First-principles data

formula & symmetry & system & functional & remark & result & experimental value \\
\hline
CaSn2O3 & Pnma & - & r2SCAN + SOC & - & intrinsic thermopower at 900 K -467 μV/K & - \\
Cs2KBiF6 & Fm-3m & holes & r2SCAN + SOC & - & peak relaxation-time-normalized power factor at 300 K 14 ×10¹⁰ W/(m K² s); peak relaxation-time-normalized power factor at 600 K 13 ×10¹⁰ W/(m K² s); peak relaxation-time-normalized power factor at 900 K 11 ×10¹⁰ W/(m K² s) & - \\
CuZnSi₃N₅ & P2₁ & - & r2SCAN meta-GGA & - & bulk modulus 216 GPa & - \\
Pt3Si2 & Cmcm & - & r2SCAN meta-GGA & - & bulk modulus 219 GPa & - \\
SnS (100)/Bi₂Te₃ (0001) stack & - & - & r2SCAN+rVV10 & - & work of separation W_sep 0.34 J m⁻²; shortest nearest-neighbor distance across the interface 3.66 Å & - \\
HfPt3Si4 & Pm & - & PET-OMat-S (machine-learned potential) & - & average volume per atom 16 Å3/atom & - \\
MgCN₂ & R-3m & Si_N, in the growth that favours it most & r2SCAN with HSE06 band edges & further charges may be stable & formation energy at the VBM for charge state +3 3.18 eV; formation energy at the VBM for charge state +2 4.59 eV; formation energy at the VBM for charge state +1 5.98 eV; formation energy at the VBM for charge state 0 7.77 eV; formation energy at the VBM for charge state -1 11.14 eV & - \\
Ba2SrB6O12 & R-3c & holes & HSE06 + SOC & - & Seebeck coefficient (1e+18 cm⁻³ doping, 900 K) 773 μV/K; Seebeck coefficient (1e+19 cm⁻³ doping, 900 K) 575 μV/K; Seebeck coefficient (1e+20 cm⁻³ doping, 900 K) 376 μV/K; Seebeck coefficient (1e+21 cm⁻³ doping, 900 K) 173 μV/K & - \\
MgSiP₂ & Pna2₁ & hole transport & HSE06 + SOC & - & Seebeck coefficient (1e+18 cm⁻³ doping, 600 K) 578 μV/K; Seebeck coefficient (1e+19 cm⁻³ doping, 600 K) 382 μV/K; Seebeck coefficient (1e+20 cm⁻³ doping, 600 K) 209 μV/K; Seebeck coefficient (1e+21 cm⁻³ doping, 600 K) 119 μV/K & - \\
ordered SnTe₀.₂₅S₀.₇₅ & Pmn2₁ & - & r2SCAN+rVV10 & - & electron effective mass along c 0.32 m0; effective electron mass in the b direction 0.33 m0; electron effective mass along the a axis 0.71 m0 & - \\
LaPd6Zn & P4/mmm & - & r2SCAN meta-GGA & - & magnitude of e²qQ/h at the Zn site 2.05 MHz; highest zero-field quadrupole resonance frequency of the Zn nuclei 0.616 MHz & - \\
BaBiSbO6 & P-31c & Co on Bi's site, in equilibrium with the phases into which the crystal would decompose & r2SCAN with HSE06 band edges & further charges may be stable & E_form (E_F at midgap) 1.41 eV & - \\
TiTaNb₆ intermetallic & Amm2 & - & r2SCAN meta-GGA & - & bulk modulus 168 GPa & - \\
ZrMnRu2 & P4/mmm & - & r2SCAN meta-GGA & - & bulk modulus 191 GPa & - \\
C₆H₄Cu₂N₄S₂ & P2₁/c & hole transport & HSE06 + SOC & - & Seebeck coefficient (1e+18 cm⁻³ doping, 300 K) 600 μV/K; Seebeck coefficient (1e+19 cm⁻³ doping, 300 K) 403 μV/K; Seebeck coefficient (1e+20 cm⁻³ doping, 300 K) 220 μV/K; Seebeck coefficient (1e+21 cm⁻³ doping, 300 K) 87 μV/K & - \\
GaNbF₆ (gallium niobium fluoride) & P312 & - & r2SCAN meta-GGA & - & elastic modulus c11 12.0 GPa; elastic modulus c12 7.7 GPa; elastic modulus c13 13.1 GPa; elastic modulus c33 31.3 GPa; elastic modulus c44 7.9 GPa; elastic modulus c15 3.1 GPa & - \\
MgIn₂Ga₄ intermetallic & Cmmm & - & r2SCAN meta-GGA & - & average volume per atom 20 Å3/atom & - \\
CaBe2Ge2-type HoIr₂Si₂ & - & - & r2SCAN meta-GGA & - & D(E_F) 0.43 per eV per atom & - \\
Cs₃(B₁₂H₁₂)Br & R-3m & electrons as charge carriers & r2SCAN + SOC & - & Seebeck coefficient (1e+18 cm⁻³ doping, 300 K) -381 μV/K; Seebeck coefficient (1e+19 cm⁻³ doping, 300 K) -192 μV/K; Seebeck coefficient (1e+20 cm⁻³ doping, 300 K) -62 μV/K & - \\
hexagonal diamond Si & P63/mmc & interstitial Si & r2SCAN with HSE06 band edges & further charges may be stable & E(2+/0) - E_VBM 0.33 eV; E_CBM - E(2+/0) 0.64 eV & - \\
Sc₃Ag₂In₃ intermetallic & P-62m & - & r2SCAN meta-GGA & - & electric field gradient V_zz at In -9.43 ×10²¹ V/m²; indium electric field gradient (EFG) asymmetry parameter 0.10; magnitude of e²qQ/h at the In site 176 MHz; highest zero-field quadrupole resonance frequency of the In nuclei 29.3 MHz & - \\
non-crystalline Hf–Nb–O (31 at.% Hf, 2 at.% Nb and 67 at.% O) & - & - & r2SCAN meta-GGA & a learned potential made the glass & static k value 18.846 & - \\
Ba₂PN₃ & P-1 & electrons as charge carriers & r2SCAN + SOC & - & Seebeck coefficient (1e+18 cm⁻³ doping, 600 K) -638 μV/K; Seebeck coefficient (1e+19 cm⁻³ doping, 600 K) -441 μV/K; Seebeck coefficient (1e+20 cm⁻³ doping, 600 K) -251 μV/K; Seebeck coefficient (1e+21 cm⁻³ doping, 600 K) -99 μV/K & - \\
Ti₄CuGa intermetallic & Cmmm & - & r2SCAN meta-GGA & - & Drude plasma energy ħΩ_p 2.99 eV; RMS Fermi velocity 2.54 ×10⁵ m/s; ρ_0 × λ 15.2 ×10⁻¹⁶ Ω m²; plasma frequency along the direction where it is lowest 2.96 eV; maximum plasma frequency 3.02 eV; ρ × λ (best axis) 14.5 ×10⁻¹⁶ Ω m² & - \\
RbSn₂Br₅ (rubidium tin bromide) & I4/mcm & hole transport & HSE06 + SOC & - & Seebeck coefficient (1e+18 cm⁻³ doping, 600 K) 744 μV/K; Seebeck coefficient (1e+19 cm⁻³ doping, 600 K) 545 μV/K; Seebeck coefficient (1e+20 cm⁻³ doping, 600 K) 348 μV/K; Seebeck coefficient (1e+21 cm⁻³ doping, 600 K) 155 μV/K & - \\
CdS & P63mc & at 10 GPa & WC & - & average volume per atom 22 Å3/atom & CdS (F-43m) at ambient pressure: volume = 24.81 Å³/atom (diffraction) \\
CuP₁₀ (copper phosphide) & P-1 & - & r2SCAN + SOC & The undoped crystal's own electrons and holes change the coefficient by 10 μV/K or more up to 10¹⁸ per cm³ at 900 K, and the second set's often at heavier doping and lower temperature too. Those values hang on the gap, and on giving electrons and holes the same relaxation time. r2SCAN usually makes a gap too narrow. HSE06 gives these bands a gap of 1.67 eV & undoped Seebeck coefficient along the best-conducting direction at 600 K -206 μV/K; undoped Seebeck coefficient along the best-conducting direction at 900 K -123 μV/K; Seebeck coeff. (intrinsic, 2nd most conductive direction, 600 K) -359 μV/K; Seebeck coeff. (intrinsic, 2nd most conductive direction, 900 K) -153 μV/K; thermopower S at 600 K (undoped, direction of third-highest electrical conductivity) -950 μV/K; thermopower S at 900 K (undoped, direction of third-highest electrical conductivity) -670 μV/K & - \\
Nb₂Cr₄Si₅ (niobium chromium silicide) & Ibam & - & r2SCAN meta-GGA & - & shear modulus G 129 GPa; Young's modulus of elasticity 309 GPa; Poisson's coefficient ν 0.19; density ρ 6.15 g cm⁻³; K 167 GPa; elastic anisotropy (universal index) 0.07 & - \\
TaNb2Si2 & P4/mbm & - & TM & - & DOS within ~0.2 eV of E_F 0.608 states/eV per atom & - \\
CuNiV₄O₁₂ (copper nickel vanadium oxide) & C2 & - & r2SCAN+U & - & B/G 2.11; compressional wave velocity 5.71 km/s; transverse wave speed c_T 3.08 km/s; average sound speed v_avg 3.43 km/s; Debye temperature θ_D 434 K; κ_min 1.2 W/(m K) & - \\
RbAu₃Se₂ (rubidium gold selenide) & P-3m1 & hole transport & HSE06 + SOC & - & maximum PF/τ at 300 K with a Seebeck coefficient of at least 100 μV/K in magnitude 6.0 ×10¹⁰ W/(m K² s) & - \\
Hf₃Pt₂NiAl₃ intermetallic & P31m & V_Pt (q = 0), 27-atom cell & r2SCAN meta-GGA & - & mean outward displacement of first-shell atoms from the defect site -0.037 Å; greatest distance moved by any host atom 0.084 Å & - \\